DFT results

compound, space group, system, functional, result, lab value
MnScGe, "P-62m, no. 189", "(10-10) slab, 22.6 Å film", DFT (r2SCAN), electronic DOS in a window of about ±0.2 eV centered on the Fermi energy 0.606 states/eV per atom; spin polarisation near the Fermi level -34.71 %; largest atomic spin magnetic moment 4.103 Bohr magnetons, -
Fe₃Mn, "P4/mmm, no. 123", "(110) slab, 7.8 Å film", DFT (PBEsol), electronic DOS in a window of about ±0.2 eV centered on the Fermi energy 1.179 states/eV per atom; spin polarisation near the Fermi level 18.57 %; largest atomic spin magnetic moment 2.467 Bohr magnetons, -
ZnTi₂Ge₃, "Amm2, no. 38", +1% biaxial strain in the (100) plane, DFT (PBEsol), electronic DOS in a window of about ±0.2 eV centered on the Fermi energy 0.505 states/eV per atom; strain energy 1.902 meV atom⁻¹; direction-averaged in-plane stress σip (positive for tension) 1.929 GPa, -
InAuMg, "F-43m, no. 216", -, hybrid DFT (HSE06), electronic DOS in a window of about ±0.2 eV centered on the Fermi energy 0.349 states/eV per atom; average band velocity magnitude at EF 12.24 10⁵ m/s; Voigt–Reuss–Hill shear modulus 20.84 GPa; Hill-averaged Young's modulus 56.80 GPa; elastic constant C11 95.62 GPa; elastic constant C12 55.83 GPa, -
PbSi₃C₃Sn, "Pm, no. 6", -, hybrid DFT (HSE06), electronic DOS in a window of about ±0.2 eV centered on the Fermi energy 0.230 states/eV per atom, -
Co₂LiP₂, "I4/mmm, no. 139", -, vdW-DF3-opt2, electronic DOS in a window of about ±0.2 eV centered on the Fermi energy 0.558 states/eV per atom, -
infinite-layer SrCuO2, P4/mmm, -, DFT (r2SCAN), electronic DOS in a window of about ±0.2 eV centered on the Fermi energy 0.174 states/eV per atom; average band velocity magnitude at EF 6.911 10⁵ m/s, -
Zn₅RuSc, "P4/mmm, no. 123", "+2.4% biaxial strain in the (001) plane, other dimensions held", DFT (PBEsol), electronic DOS in a window of about ±0.2 eV centered on the Fermi energy 0.622 states/eV per atom; strain energy 10.92 meV atom⁻¹; direction-averaged in-plane stress σip (positive for tension) 4.211 GPa, -
PdTi₂Si₂, "Immm, no. 71", -, mBEEF, electronic DOS in a window of about ±0.2 eV centered on the Fermi energy 0.683 states/eV per atom, -
RuTi₃, "Immm, no. 71", on the lattice of Zr3Ru, optB86b-vdW, electronic DOS in a window of about ±0.2 eV centered on the Fermi energy 1.348 states/eV per atom; average band velocity magnitude at EF 1.936 10⁵ m/s, -
LaCo, P63/mmc, +0.5% biaxial strain in the (0001) plane, HLE17, electronic DOS in a window of about ±0.2 eV centered on the Fermi energy 0.809 states/eV per atom; average band velocity magnitude at EF 2.257 10⁵ m/s; spin polarisation near the Fermi level -39.90 %; largest atomic spin magnetic moment 1.220 Bohr magnetons, -
CuPdPtRu, "F-43m, no. 216", -, DFT (PBEsol), electronic DOS in a window of about ±0.2 eV centered on the Fermi energy 1.236 states/eV per atom; average band velocity magnitude at EF 2.325 10⁵ m/s; spin polarisation near the Fermi level -19.40 %; largest atomic spin magnetic moment 1.341 Bohr magnetons, -
InZnTi₄N₂, "P-6m2, no. 187", -, TM, electronic DOS in a window of about ±0.2 eV centered on the Fermi energy 0.464 states/eV per atom, -
PtSi2, Pnnm, "(110) surface, 12.3 Å film", DFT (PBEsol), electronic DOS in a window of about ±0.2 eV centered on the Fermi energy 0.287 states/eV per atom, -
ZnPt₂ScLa, "I-4m2, no. 119", -3% biaxial strain in the (001) plane, DFT (r2SCAN), electronic DOS in a window of about ±0.2 eV centered on the Fermi energy 0.624 states/eV per atom; strain energy 15.84 meV atom⁻¹; direction-averaged in-plane stress σip (positive for tension) -4.325 GPa, -
RuBaPF, "P4/nmm, no. 129", +2% uniaxial strain along [100], hybrid DFT (HSE06), electronic DOS in a window of about ±0.2 eV centered on the Fermi energy 0.123 states/eV per atom, -
Mo₂Nb, "Cmcm, no. 63", -, HISS, electronic DOS in a window of about ±0.2 eV centered on the Fermi energy 0.359 states/eV per atom, -
MAX-phase AlTi₂N, -, -, r2SCAN+rVV10, electronic DOS in a window of about ±0.2 eV centered on the Fermi energy 0.442 states/eV per atom, -
CuPtRuTi, "Pmmm, no. 47", -, DFT (r2SCAN), "electronic DOS in a window of about ±0.2 eV centered on the Fermi energy 0.883 states/eV per atom; average band velocity magnitude at EF 2.720 10⁵ m/s; intraband plasma frequency ωp (isotropic average) 4.184 eV; bulk resistivity × MFP, directional mean 10.07 10⁻¹⁶ Ω m²", -
Cu₃AsS₄, "P-43m, no. 215", +3% biaxial strain in the (111) plane, WC, electronic DOS in a window of about ±0.2 eV centered on the Fermi energy 0.414 states/eV per atom, -
InCu3O2, R-3m, at 10 GPa, DFT (r2SCAN), "electronic DOS in a window of about ±0.2 eV centered on the Fermi energy 0.115 states/eV per atom; intraband plasma frequency ωp (isotropic average) 2.568 eV; Drude ħω_p (ab-plane component) 2.883 eV; Drude plasma frequency for light polarized along c 1.778 eV; bulk resistivity × MFP, directional mean 44.87 10⁻¹⁶ Ω m²; in-plane ρλ product 36.57 10⁻¹⁶ Ω m²", -
PtTi₃Si₄, "Pm, no. 6", +0.75% uniaxial strain along [001], rSCAN, electronic DOS in a window of about ±0.2 eV centered on the Fermi energy 0.562 states/eV per atom, -
Zr3Ga3Al, C2/m, "(001) surface, 12.6 Å film", r2SCAN+D3(BJ)-ATM, electronic DOS in a window of about ±0.2 eV centered on the Fermi energy 0.510 states/eV per atom, -
AgAuZr₂, "I4/mmm, no. 139", on the lattice of Zr2AuZn, DFT (r2SCAN), "electronic DOS in a window of about ±0.2 eV centered on the Fermi energy 0.991 states/eV per atom; average band velocity magnitude at EF 5.172 10⁵ m/s; Drude plasma frequency for light polarized along c 6.138 eV; bulk resistivity × MFP, directional mean 6.704 10⁻¹⁶ Ω m²; in-plane ρλ product 6.127 10⁻¹⁶ Ω m²; c-axis resistivity scaling figure of merit (ρ0λ) 8.259 10⁻¹⁶ Ω m²", -
Ga₂ZnTa, "P4/mmm, no. 123", on the lattice of TaZnAl2, DFT (r2SCAN), electronic DOS in a window of about ±0.2 eV centered on the Fermi energy 0.462 states/eV per atom, -
GaZr₆N, "R-3, no. 148", -, DFT (r2SCAN), electronic DOS in a window of about ±0.2 eV centered on the Fermi energy 0.831 states/eV per atom, -
Cu₂Pt₂La, "P4/mmm, no. 123", -, hybrid DFT (HSE06), electronic DOS in a window of about ±0.2 eV centered on the Fermi energy 0.297 states/eV per atom, -
Sn₂Ni₃Cu₂, "C2/m, no. 12", at 3 GPa, rev-vdW-DF2, electronic DOS in a window of about ±0.2 eV centered on the Fermi energy 0.569 states/eV per atom, -
PtMn₃, "Pm-3m, no. 221", +1% biaxial strain in the (110) plane, DFT (r2SCAN), electronic DOS in a window of about ±0.2 eV centered on the Fermi energy 0.746 states/eV per atom; average band velocity magnitude at EF 3.583 10⁵ m/s; spin polarisation near the Fermi level -34.86 %; largest atomic spin magnetic moment 3.623 Bohr magnetons, "PtMn3 (Pm-3m): ordered moment 3 μB (for Mn, give or take 0.3, at 77 K, by neutron diffraction, on a powder)"
ordered Sn₀.₅Ge₁.₅C, "P3m1, no. 156", at 5 GPa, WC, electronic DOS in a window of about ±0.2 eV centered on the Fermi energy 0.185 states/eV per atom, -
Sn₄NiRu, "R-3m, no. 166", -, DFT (r2SCAN), electronic DOS in a window of about ±0.2 eV centered on the Fermi energy 0.443 states/eV per atom, -
Ni2Cu3Pt3Al2, Pm, on the lattice of Ni2Cu3Ag3Al2, DFT (LDA), electronic DOS in a window of about ±0.2 eV centered on the Fermi energy 0.850 states/eV per atom; spin polarisation near the Fermi level -34.53 %; largest atomic spin magnetic moment 0.401 Bohr magnetons, -